{"formula": "K4Mn3F12", "sg": "P2/m", "xc": "r2SCAN+U", "computed least direct gap [eV]": 1.42}
{"formula": "Ge2Al2O5", "sg": "P-3m1", "xc": "DFT (LDA)", "remark": "doubtful: it includes the strain energy of another functional's geometry", "formation energy [eV per atom]": -2.1}
{"formula": "ThSCl", "sg": "Pmmn", "xc": "DFT-r2SCAN", "density [g/cm³]": 5.60, "energy above competing phases [meV/atom]": 139, "cohesive energy [eV/atom]": 5.58, "states at Fermi level [per eV per atom]": 0.56}
{"formula": "cubic perovskite CsHgF3", "case": "under an applied pressure of 10 GPa", "xc": "DFT-PBEsol", "volume [Å³ per atom]": 17, "experimental value": "CsHgF3 (Pm-3m) at ambient pressure: volume 19.09 Å³/atom (diffraction)"}
{"formula": "rock-salt TaC", "sg": "Fm-3m", "xc": "DFT-PBEsol", "bulk modulus [GPa]": 346, "experimental value": "bulk modulus 283 GPa (rock salt, single crystal, from measured single-crystal elastic constants)"}
{"formula": "LaHSe", "sg": "Pnma", "xc": "DFT-PBE", "formation energy [eV per atom]": -1.4}
{"formula": "As2Se3", "sg": "P2_1/c", "case": "atomically thin sheet, 3 ML", "xc": "PBE+D3(BJ)", "cleavage energy [J/m²]": 0.5}
{"formula": "SrHF", "sg": "P-62m", "xc": "optB86b-vdW", "net magnetic moment [μB per atom]": 0.0}
{"formula": "NdGdO3", "sg": "P3m1", "xc": "a learned potential, quasi-harmonic to first order, on a structure that the potential relaxed and DFT didn't", "thermal expansion along c at 300 K by a learned potential [10⁻⁶/K]": 15.2}
{"formula": "NpAl4", "sg": "Imma", "xc": "DFT-r2SCAN", "volume [Å³ per atom]": 19}
{"formula": "alpha-GeTe", "sg": "R3m", "case": "(11-20) surface, 8.5 Å film", "xc": "HSEsol", "surface electron affinity [eV]": 4.1, "experimental value": "GeTe (R3m): surface electron affinity 4.2 eV (2e+20 carriers per cm³, from Al-Al2O3-GeTe junction, tunnelling)"}
{"formula": "cubic BaF2", "sg": "Fm-3m", "xc": "GW (G₀W₀@PBEsol)", "computed band gap [eV]": 9.8, "experimental value": "band gap 10.5 eV"}
{"formula": "NaMgPO4", "sg": "P2_1/c", "xc": "DFT-HSE06", "computed least direct gap [eV]": 6.55}
{"formula": "LuCO3(OH)", "sg": "C2/m", "xc": "r2SCAN+D4", "net magnetic moment [μB per atom]": 0.0}
{"formula": "cristobalite-type BPO4", "sg": "I-4", "case": "(100) plane strained biaxially by +1.5%", "xc": "DFT-PBEsol", "remark": "without LO-TO splitting", "highest zone-center phonon frequency [cm⁻¹]": 1100}
{"formula": "Si2ON2", "sg": "Cc", "xc": "DFT-r2SCAN", "hole mass in the heaviest direction [mₑ]": 2.27, "holes' distance to the next band at their edge [eV]": 0.70, "electrons' least distance to the next band, among the states near their edge [eV]": 0.86, "holes' least distance to the next band, among the states near their edge [eV]": 0.30}
{"formula": "MgCdZn2Te4", "sg": "I-4", "xc": "DFT-HSE06", "computed least direct gap [eV]": 2.32}
{"formula": "defect chalcopyrite ZnGa2S4", "xc": "DFT-PBE", "computed smallest direct gap [eV]": 2.231}
{"formula": "RuCu2Al", "sg": "F-43m", "xc": "DFT-r2SCAN", "electron-phonon coupling constant λ": 0.161, "electrons' mean free path at 300 K [nm]": 16.77}
{"formula": "CaRh2As2", "sg": "I4/mmm", "xc": "DFT-PBEsol", "volume [Å³ per atom]": 18}
{"formula": "MoSi2-type Ti2Pd", "sg": "I4/mmm", "case": "+1.5% biaxial strain in the (001) plane", "xc": "MEAM (force field)", "remark": "doubtful: it relaxed to a cell whose proportions differ from the given one's by over 8%", "volume [Å³ per atom]": 16, "experimental value": "unstrained Ti2Pd (I4/mmm): volume 16.00 Å³/atom (diffraction)"}
{"formula": "BaNi2Si2O8", "sg": "P-1", "xc": "r2SCAN+U", "net magnetic moment [μB per atom]": 0.0}
{"formula": "CsCdAs", "sg": "P-6m2", "xc": "r2SCAN+rVV10", "computed least direct gap [eV]": 0.28}
{"formula": "V6O13", "sg": "Fmmm", "xc": "DFT-r2SCAN", "remark": "the magnetic order is undecided", "largest atomic moment [μB]": 0.77, "magnetisation [T]": 0.00, "size of the spin polarisation at Fermi level [%]": 0.0, "lead of parallel spins over the best other order [meV per magnetic atom]": -1}